Simulation summary

Q: What does r2SCAN meta-GGA give for SrPtNpO6 (P-31c)?
A: The Bader volume averaged over Sr sites is 17.8 Å^3, the Bader volume averaged over Pt sites is 12.6 Å^3, the Bader volume averaged over Np sites is 14.2 Å^3 and the Bader volume averaged over O sites is 15.1 Å^3.

Task: estimate the r2SCAN meta-GGA result for hexagonal Ba3MgRh2O9 (P6_3/mmc) (T = 600 K).
Answer: phonon thermal conductivity in the a direction inside one 100 nm grain 1.6 W/m-K, lattice contribution to the thermal conductivity along b within one grain of size 100 nm 1.6 W/m-K and κ_L ∥ c (within one 100 nm grain) 1.7 W/m-K

Q: What does HSE06 + spin-orbit coupling give for tetragonal MgCdGe2As4 (I-4)?
A: The undoped Seebeck coefficient at 600 K is -620 μV/K and the undoped Seebeck coefficient at 900 K is -410 μV/K.

Q: What does r2SCAN+rVV10 with HSE06 band edges give for a film of rhombohedral TlErS2(0001) on rhombohedral Ba2PCl(0001) (remark: 4f levels left out)?
A: The valence band offset ΔE_v (positive if lower in Ba2PCl) is -0.02 eV and the conduction band offset ΔE_c (positive if lower in Ba2PCl) is -0.02 eV.

Q: What does r2SCAN+rVV10 give for monoclinic C12H16N4NiO4S (C2/c)?
A: The B/G ratio is 2.59, the longitudinal sound velocity is 3.98 km/s, the transverse elastic wave velocity v_t is 2.01 km/s, the average sound velocity is 2.25 km/s, the Debye temperature is 318 K and the minimal lattice thermal conductivity (k_min) is 1.0 W/m-K.

Task: estimate the r2SCAN meta-GGA result for hexagonal Zr6CuBi2 (P-62m).
Answer: Drude plasma frequency in the a direction 1.7 eV and c-axis plasma frequency 4.1 eV

Task: estimate the vdW-DF3-opt2 result for Li4HCl2Br (P2/m) (remark: doubtful: it includes the strain energy of another functional's geometry).
Answer: enthalpy of formation -1.5 eV/atom

Q: What does r2SCAN meta-GGA give for rhombohedral La2H4S (R-3m) (T = 600 K)?
A: The phonon thermal conductivity in the a direction inside one 100 nm grain is 5.6 W/m-K, the lattice contribution to the thermal conductivity along b within one grain of size 100 nm is 5.6 W/m-K and the κ_L ∥ c (within one 100 nm grain) is 2.9 W/m-K.

Task: estimate the DFT-LDA result for tetragonal TaV5W2 (I4/mmm).
Answer: mean density of states in a window of roughly ±0.2 eV centred on E_F 1.308 states/eV per atom

Task: estimate the r2SCAN meta-GGA result for LuNi2B2C (I4/mmm).
Answer: cell parameter a 3.437 Å, cell parameter along the c axis 10.57 Å, calculated density 8.672 g/cc, average nearest-neighbor distance ⟨d_NN⟩ 1.839 Å, shortest Lu–neighbor distance in the first coordination shell 2.430 Å and d_max from Lu to its first coordination shell 2.430 Å
Experimentally, it has a = 3.464, c = 10.631 Å (diffraction).

Task: estimate the r2SCAN+rVV10 shifted to the HSE06 gap result for triclinic KSnSe3 (P-1).
Answer: calculated offset of the absorption onset above the band gap 0.42 eV, optical absorption edge at 10 μm⁻¹ (direct transitions only) 2.57 eV, α_dir(589 nm) 2.0 per μm and ideal PCE at 0.5 μm absorber thickness (direct transitions only) 16.5 %

Task: estimate the HSE06 hybrid DFT result for orthorhombic TiNbWCu (Pmmm).
Answer: mean density of states in a window of roughly ±0.2 eV centred on E_F 0.700 states/eV per atom and Fermi velocity averaged over the Fermi surface 4.327 10⁵ m/s

Task: estimate the DFT (PBEsol) result for neutral antisite scandium on the germanium sublattice (ScGe) in tetragonal ScFeGe (P4/nmm) (24-atom simulation cell).
Answer: mean density of states in a window of roughly ±0.4 eV centred on E_F 0.895 states/eV per atom, spin polarization around the Fermi energy -28.10 %, M_tot per cell 7.849 μB and maximum local spin moment 1.364 μB

Task: estimate the r2SCAN+rVV10 with HSE06 band edges result for indium-site iron (FeIn) in CuPt-ordered InAs0.5P0.5 (lattice site 3a (0 0 0.5), growth environment most favourable for its incorporation).
Answer: energy of defect formation with the Fermi level at the gap centre 1.77 eV

Task: estimate the r2SCAN+rVV10 result for triclinic C16H17NO5S (P-1).
Answer: distance to the convex hull 260 meV/atom, cohesive energy 4.85 eV/atom and calculated density 1.43 g/cc

Q: What does r2SCAN meta-GGA give for trigonal K2SnS6O21 (P-3)?
A: The EFG V_zz (Sn) is 5.29 ×10²¹ V/m² and the EFG asymmetry (Sn) is 0.00.

Q: What does SevenNet-l3i5 (machine-learned potential) give for rhombohedral Ga2CrAlO6 (R3)?
A: The atomic volume is 10 Å³ per atom.

Q: What does r2SCAN meta-GGA give for rhombohedral Hf2Fe3Co (R-3m)?
A: The calculated band-gap energy is 0.0 eV.

Q: What does r2SCAN meta-GGA give for tetragonal CaFeCoAs2 (I-4m2)?
A: The calculated band-gap energy is 0.0 eV.

Task: estimate the r2SCAN + spin-orbit coupling result for valence-band holes in trigonal BaSr2Sb2 (P-3m1) (remark: The undoped crystal's own electrons and holes change the coefficient by 10 μV/K or more up to 10¹⁸ per cm³ at 900 K, and the second set's often at heavier doping and lower temperature too. Those values hang on the gap, and on giving electrons and holes the same relaxation time. r2SCAN usually makes a gap too narrow. HSE06 gives these bands a gap of 1.58 eV).
Answer: Seebeck coefficient α for a doping density of 1e+18/cm³ at 900 K 712 μV/K, Seebeck coefficient α for a doping density of 1e+19/cm³ at 900 K 525 μV/K, Seebeck coefficient α for a doping density of 1e+20/cm³ at 900 K 330 μV/K and Seebeck coefficient α for a doping density of 1e+21/cm³ at 900 K 150 μV/K

Task: estimate the r2SCAN+rVV10 result for triclinic Co(C2H8N2)(C2O4) (P-1).
Answer: B/G ratio 2.36, longitudinal sound velocity 5.12 km/s, transverse elastic wave velocity v_t 2.67 km/s, average sound velocity 2.98 km/s, Debye temperature 437 K and minimal lattice thermal conductivity (k_min) 1.4 W/m-K

Task: estimate the PET-MAD-S 1.6 (machine-learned potential) result for monoclinic VMo2NbO8 (P2/m) ((100) biaxial strain, ε = +1%).
Answer: atomic volume 11 Å³ per atom

Q: What does r2SCAN+rVV10 give for Rb2Tl3NpS6 (C2/m)?
A: The first-neighbor distance r(Np–S) is 2.48 Å, the first-neighbor distance r(Tl–S) is 2.93 Å and the first-neighbor distance r(Rb–S) is 3.25 Å.

Task: estimate the r2SCAN shifted to the HSE06 gap + spin-orbit coupling result for monoclinic YbSnI4 (P2/m).
Answer: n_∞ 2.25, high-frequency dielectric constant 5.08, RI at 589 nm 2.71, long-wavelength refractive-index anisotropy 0.184, birefringence at 589 nm 0.617 and optical absorption edge at 1 μm⁻¹ (direct transitions only) 2.04 eV

Task: estimate the r2SCAN meta-GGA result for rhombohedral Ba2Pd6AuBi (R-3).
Answer: DOS at the Fermi level (SOC included) 0.27 per eV per atom

Q: What does r2SCAN+D3(BJ) give for Ag2BiSbS2Cl4 (Amm2)?
A: The calculated density is 5.325 g/cc, the average nearest-neighbor distance ⟨d_NN⟩ is 2.608 Å, the cell parameter a is 8.663 Å, the unit-cell parameter b is 3.940 Å, the cell parameter along the c axis is 13.75 Å and the average Ag-site bond length (4 nearest neighbors) is 2.667 Å.

Task: estimate the HSE06 hybrid DFT result for hexagonal Y3CuSiS7 (P6_3).
Answer: calculated smallest direct gap 2.96 eV and calculated band gap with SOC 2.72 eV

Task: estimate the HSE06 hybrid DFT result for the nitrogen-niobium pair (NO–NbZr) in monoclinic ZrO2 (remark: N_O–Nb_Zr(+6) may not be converged).
Answer: pair binding energy for (N(O)-Nb(Zr))⁶⁺ formed from N(O)⁵⁺ + Nb(Zr)⁺ (energy cost of separating the pair) -0.37 eV

Q: What does MACE-MPA-0 (machine-learned potential) give for monoclinic IrGa2 (C2/m) (remark: without LO-TO splitting)?
A: The highest Γ-point phonon frequency is 224 cm⁻¹.

Task: estimate the PET-MAD-S 1.6 (machine-learned potential) result for tetragonal V2Pd3 (I4/mmm) (remark: without LO-TO splitting).
Answer: highest Γ-point phonon frequency 276 cm⁻¹

Task: estimate the r2SCAN meta-GGA result for orthorhombic Sr8Pd3Ag2 (Cmmm).
Answer: λ at the reflectance dip 400 nm and reflectance at the dip 32 %

Q: What does r2SCAN meta-GGA give for tetragonal SrIrPdGa2 (P4/nmm)?
A: The number of 5d electrons per iridium atom in filled states is 8.3, the occupied Ir 5d band center relative to the Fermi level is -2.47 eV, the number of 4d electrons per palladium atom in filled states is 9.4, the occupied Pd 4d band center relative to the Fermi level is -3.39 eV, the number of 4s electrons per gallium atom in filled states is 1.3 and the occupied Ga 4s band center relative to the Fermi level is -6.76 eV.